Simulation summary

crystal & space group & method & mean linear expansion coefficient α at 300 K [ppm/K] & Grüneisen parameter at 300 K & C$_{p}$ at 300 K [J/(mol K)] & S(298.15 K) [J/(mol K)] & lab value \\
\hline
rock-salt KCl & Fm-3m & DFT (PBE) & 39.55 & 1.597 & 51.44 & 84.90 & linear thermal expansion coefficient 38 10⁻⁶/K (rock-salt), Grüneisen parameter 1.6 (298.15 K, thermodynamic), heat capacity 51.3 J/(mol K) (298 K), standard entropy 82.68 J/(mol K) (298 K) \\